Computed values

Within DFT-HSE06, CaGe(BO3)2 in No. 148 is found to have a calculated least direct gap of 6.94 eV and a calculated band gap with spin-orbit coupling of 6.70 eV. Within r2SCAN, static, by perturbation theory, Zn2Ga10SiAs2Te13 in No. 1 is found to have a powder's static d of 54.54 pm/V and a largest static d for like polarisations of 88.19 pm/V. Within DFT-r2SCAN, NaTiO(PO4) in P21/c is found to have a rms displacement at 298 K (P, a) of 0.062 Å, a rms displacement at 298 K (P, b) of 0.059 Å, a rms displacement at 298 K (P, c) of 0.069 Å, a rms displacement at 298 K (O, a) of 0.085 Å, a rms displacement at 298 K (O, b) of 0.081 Å and a rms displacement at 298 K (O, c) of 0.087 Å. Within r2SCAN+rVV10 shifted to the HSE06 gap, C14H15ClN2 in No. 4 is found to have a refractive index at 589 nm (at 31° from a) of 1.65, a refractive index at 589 nm (along b) of 1.72 and a refractive index at 589 nm (at 38° from c) of 1.84. CsPd(SO4)2 in No. 12 was studied in DFT-r2SCAN, where its net moment equals 0.00 μB per atom. orthorhombic zinc orthostannate (011) [spinel (111)] on chalcopyrite magnesium germanium phosphide (100) was studied in r2SCAN+rVV10 with HSE06 band edges, where its valence offset (film less substrate) equals -1.04 eV and its conduction offset (film less substrate) equals -0.31 eV. Measurements on unstrained VIr (Cmmm) find a volume of 13.67 Å³/atom (diffraction). orthorhombic VIr (-2.4% uniaxial strain along [010]) was studied in DFT-PBEsol, where its volume equals 13.3 Å³ per atom. A (101) slab of tetragonal tungsten bronze Ba3Nb5O15 was studied in DFT-r2SCAN, where its surface energy equals 1.03 J/m².